Experimental results

Measurements on C4H5N3BrCl (P-1, 28 atoms per cell, 158 K, diffraction) yield a unit cell volume of 335.1 Å³.
Measurements on Mn7SiO12 (I41/acd, Z = 8, cell quoted from de Villiers) yield a unit cell volume of 1664 Å³.
Measurements on HgCl2 (Pnma, 12 atoms per cell, diffraction) yield a unit cell volume of 335.9 Å³.
Measurements on Os2B3 (P63/mmc, Z = 2) yield a unit cell volume of 94.87 Å³.
Measurements on Y2O3 (Ia-3, Z = 16, diffraction) yield a unit cell volume of 1185 Å³.
By experiment, one obtains for C10H14Cl2N2O2Pd (P-1, Z = 1, 296 K, diffraction) a unit cell volume of 337.7 Å³.
By experiment, one obtains for CoSn (B35, P6/mmm, 6 atoms per cell) a unit cell volume of 102.7 Å³.
By experiment, one obtains for Rb2OsBr6 (Fm-3m, Z = 4, single crystal, 250 K, single-crystal X-ray diffraction) a unit cell volume of 1133 Å³.